Computed values

tetragonal Ga3CuLa [No. 107] | r2SCAN | wavenumber shift per unit pressure of the highest-lying mode: 5.0 cm-1/GPa | mode Grüneisen parameter of the highest-frequency phonon: 1.92 | lowest mode gamma of vibrations at 50 cm-1 or higher: 1.6 | bulk modulus B: 86 GPa
hexagonal Pt5Sr [No. 191] | r2SCAN | wavenumber shift per unit pressure of the highest-lying mode: 3.5 cm-1/GPa | mode Grüneisen parameter of the highest-frequency phonon: 2.87 | lowest mode gamma of vibrations at 50 cm-1 or higher: -0.9 | bulk modulus B: 172 GPa
orthorhombic BaFe2P2O7F2 [No. 59] | r2SCAN+U | wavenumber shift per unit pressure of the highest-lying mode: 5.7 cm-1/GPa | mode Grüneisen parameter of the highest-frequency phonon: 0.41 | lowest mode gamma of vibrations at 50 cm-1 or higher: -0.38 | bulk modulus B: 82 GPa
hexagonal MnLa4OSe6 [No. 186] | r2SCAN | wavenumber shift per unit pressure of the highest-lying mode: 7.7 cm-1/GPa | mode Grüneisen parameter of the highest-frequency phonon: 1.50 | lowest mode gamma of vibrations at 50 cm-1 or higher: 0.8 | bulk modulus B: 67 GPa
monoclinic InBiS2 [No. 12] | r2SCAN+rVV10 | wavenumber shift per unit pressure of the highest-lying mode: 8.1 cm-1/GPa | mode Grüneisen parameter of the highest-frequency phonon: 1.12 | bulk modulus B: 45 GPa
B19 PdTi | r2SCAN | wavenumber shift per unit pressure of the highest-lying mode: 3.7 cm-1/GPa | mode Grüneisen parameter of the highest-frequency phonon: 2.67 | lowest mode gamma of vibrations at 50 cm-1 or higher: 1.2 | bulk modulus B: 162 GPa
orthorhombic NiSb2 [No. 58] | r2SCAN | wavenumber shift per unit pressure of the highest-lying mode: 5.1 cm-1/GPa | mode Grüneisen parameter of the highest-frequency phonon: 2.03 | lowest mode gamma of vibrations at 50 cm-1 or higher: 0.6 | bulk modulus B: 96 GPa
double perovskite RuHoBa2O6 | r2SCAN | wavenumber shift per unit pressure of the highest-lying mode: 7.6 cm-1/GPa | mode Grüneisen parameter of the highest-frequency phonon: 1.50 | lowest mode gamma of vibrations at 50 cm-1 or higher: -2.3 | bulk modulus B: 153 GPa
monoclinic Al7Mg5O16 [No. 10] | r2SCAN (remark: In frozen waves, with the same functional and other k-points, the mode nearest to the one at 146 cm⁻¹ lies at 166, so that frequency is doubtful) | wavenumber shift per unit pressure of the highest-lying mode: 4.7 cm-1/GPa | mode Grüneisen parameter of the highest-frequency phonon: 1.16 | lowest mode gamma of vibrations at 50 cm-1 or higher: -0.67 | bulk modulus B: 188 GPa
trigonal Cr2S3 | r2SCAN | wavenumber shift per unit pressure of the highest-lying mode: 5.6 cm-1/GPa | mode Grüneisen parameter of the highest-frequency phonon: 1.07 | lowest mode gamma of vibrations at 50 cm-1 or higher: 0.0 | bulk modulus B: 74 GPa
antifluorite Rb2Se [Fm-3m] | r2SCAN+rVV10 | wavenumber shift per unit pressure of the highest-lying mode: 12.4 cm-1/GPa | mode Grüneisen parameter of the highest-frequency phonon: 1.90 | lowest mode gamma of vibrations at 50 cm-1 or higher: 1.4 | bulk modulus B: 16 GPa
MgSiAsP [I212121] | r2SCAN | wavenumber shift per unit pressure of the highest-lying mode: 9.2 cm-1/GPa | mode Grüneisen parameter of the highest-frequency phonon: 1.42 | lowest mode gamma of vibrations at 50 cm-1 or higher: -1.4 | bulk modulus B: 71 GPa
CsAuO [I4/mmm] | r2SCAN+rVV10 | wavenumber shift per unit pressure of the highest-lying mode: 5.7 cm-1/GPa | mode Grüneisen parameter of the highest-frequency phonon: 0.31 | lowest mode gamma of vibrations at 50 cm-1 or higher: 0.0 | bulk modulus B: 30 GPa
chalcopyrite InAgSe2 [No. 122] | r2SCAN+rVV10 | wavenumber shift per unit pressure of the highest-lying mode: 6.1 cm-1/GPa | mode Grüneisen parameter of the highest-frequency phonon: 1.56 | lowest mode gamma of vibrations at 50 cm-1 or higher: -1.0 | bulk modulus B: 54 GPa [lab value: bulk modulus 42 GPa (chalcopyrite)]
Ba3Lu2O6 [I4/mmm] | r2SCAN | wavenumber shift per unit pressure of the highest-lying mode: 6.1 cm-1/GPa | mode Grüneisen parameter of the highest-frequency phonon: 1.01 | lowest mode gamma of vibrations at 50 cm-1 or higher: -0.09 | bulk modulus B: 96 GPa
monoclinic CdMg2Te3 [No. 9] | r2SCAN+rVV10 | wavenumber shift per unit pressure of the highest-lying mode: 9.2 cm-1/GPa | mode Grüneisen parameter of the highest-frequency phonon: 1.36 | lowest mode gamma of vibrations at 50 cm-1 or higher: -1.6 | bulk modulus B: 40 GPa
orthorhombic ZnSe2O5 [No. 60] | r2SCAN | wavenumber shift per unit pressure of the highest-lying mode: 3.0 cm-1/GPa | mode Grüneisen parameter of the highest-frequency phonon: 0.23 | lowest mode gamma of vibrations at 50 cm-1 or higher: -2.1 | bulk modulus B: 69 GPa
orthorhombic CuYBaTe3 [No. 63] | r2SCAN+rVV10 | wavenumber shift per unit pressure of the highest-lying mode: 5.4 cm-1/GPa | mode Grüneisen parameter of the highest-frequency phonon: 1.26 | lowest mode gamma of vibrations at 50 cm-1 or higher: 0.5 | bulk modulus B: 42 GPa
monoclinic SnGa4O8 [No. 12] | r2SCAN | wavenumber shift per unit pressure of the highest-lying mode: 5.4 cm-1/GPa | mode Grüneisen parameter of the highest-frequency phonon: 1.09 | lowest mode gamma of vibrations at 50 cm-1 or higher: -0.81 | bulk modulus B: 157 GPa
rhombohedral Ba2N [No. 166] | r2SCAN+rVV10 | wavenumber shift per unit pressure of the highest-lying mode: 11.8 cm-1/GPa | mode Grüneisen parameter of the highest-frequency phonon: 0.72 | lowest mode gamma of vibrations at 50 cm-1 or higher: 0.7 | bulk modulus B: 21 GPa [lab value: bulk modulus 21 GPa (synchrotron powder XRD in a diamond-anvil cell at room temperature)]
ErPt2Si2 [P4/nmm] | r2SCAN | wavenumber shift per unit pressure of the highest-lying mode: 5.6 cm-1/GPa | mode Grüneisen parameter of the highest-frequency phonon: 2.29 | lowest mode gamma of vibrations at 50 cm-1 or higher: 1.4 | bulk modulus B: 168 GPa
orthorhombic InCu3O6 [No. 65] | r2SCAN | wavenumber shift per unit pressure of the highest-lying mode: 5.1 cm-1/GPa | mode Grüneisen parameter of the highest-frequency phonon: 1.42 | lowest mode gamma of vibrations at 50 cm-1 or higher: 0.2 | bulk modulus B: 188 GPa
monoclinic HfGe2O6 [No. 15] | r2SCAN | wavenumber shift per unit pressure of the highest-lying mode: 6.3 cm-1/GPa | mode Grüneisen parameter of the highest-frequency phonon: 0.57 | lowest mode gamma of vibrations at 50 cm-1 or higher: -9.8 | bulk modulus B: 90 GPa
orthorhombic GaCoMn2 [No. 44] | r2SCAN | wavenumber shift per unit pressure of the highest-lying mode: 4.1 cm-1/GPa | mode Grüneisen parameter of the highest-frequency phonon: 1.70 | lowest mode gamma of vibrations at 50 cm-1 or higher: 1.29 | bulk modulus B: 115 GPa